Computed values

Within r2SCAN meta-GGA, Ba2Sr3(BO3)3Cl in C222_1, #20 is found to have a ρ_calc of 4.39 g/cc, an energy relative to competing phases of 16 meV/atom and a cohesive energy Ec of 6.11 eV/atom.

Within LAK, Ge3SSe2Te3 in P3m1, #156 is found to have a mean density of states in a window of roughly ±0.2 eV centred on EF of 0.528 states/eV per atom.

C4H3BrN2 in P2_1/c, #14 was studied in r²SCAN+rVV10, where its cell volume per atom equals 12 Å^3/atom. In the lab, C4H3BrN2 (P21/c) shows a volume of 12.61 Å³/atom (193 K, diffraction).

Within r2SCAN meta-GGA, ScHf4S8 in R-3m, #166 is found to have a L* value of 46, an a* (CIELAB colour) of 5, a CIELAB b* (+ yellow, − blue) of -25 and a CIELAB chroma C* of 25.

Ag2CdGeTeSe3 in Cm, #8 was studied in HSE06 + spin-orbit coupling, where its Seebeck coefficient at zero doping and 600 K with 1/τ(E) ∝ DOS(E) equals -544 μV K⁻¹ and its Seebeck coefficient at zero doping and 900 K with 1/τ(E) ∝ DOS(E) equals -354 μV K⁻¹.

Pd2Au3In3 in P-62m, #189 was studied in r2SCAN meta-GGA, where its stiffness coefficient c11 equals 185 GPa, its stiffness coefficient c12 equals 112 GPa, its stiffness coefficient c13 equals 96.6 GPa, its stiffness coefficient c33 equals 124 GPa and its stiffness coefficient c44 equals 41.9 GPa.

Within r2SCAN meta-GGA, Na2LiAg3C6 in R32, #155 (uniaxially strained by +2.25% along [11-20], zero transverse strain) is found to have a lowest Γ-point phonon frequency excluding acoustic modes (imaginary reported as negative) of 37.44 cm⁻¹, a mean clamped-ion dielectric constant of 3.510 and an isotropically averaged refractive index n(λ → ∞) of 1.874.

Au8Ga2Ge in C2/m, #12 was studied in r2SCAN meta-GGA, where its DOS(EF) (with SOC) equals 0.29 per eV per atom.

Within r²SCAN+U+rVV10, CoHfSnO6 in P4_2nm, #102 is found to have a cell volume per atom of 11 Å^3/atom.

Within HSE06 hybrid DFT, an oxygen divacancy (Va(O)–Va(O)) in B1 magnesium oxide (remark: shallow levels aren't counted) is found to have an upper limit of the stable charge-state range of 4 e and a most negative stable charge state of 0 e.

Ce5Y3N8 in R-3m, #166 was studied in r2SCAN meta-GGA, where its Y–N nearest-neighbor distance equals 2.48 Å and its Ce–N nearest-neighbor distance equals 2.50 Å.

Within r2SCAN meta-GGA, CsRbLi2BrCl3 in Cm is found to have a lowest Γ-point phonon frequency excluding acoustic modes (imaginary reported as negative) of 38.01 cm⁻¹.

ScIrO4 in P2_1/c, #14 was studied in r2SCAN meta-GGA, where its shear modulus G equals 74 GPa and its elastic modulus (E) equals 196 GPa.

ZnNi2O3(O2) in Pmmn, #59 was studied in HSE06 hybrid DFT, where its calculated Eg equals 0.0 eV.

Within r2SCAN meta-GGA, aluminum vanadate in P3_121, #152 is found to have a ρ_calc of 2.53 g/cc and a cohesive energy Ec of 6.10 eV/atom.

Sr2GdRuO6 in C2/m, #12 was studied in r2SCAN meta-GGA, where its separation of the two highest valence bands in the VBM spin channel equals 0.09 eV.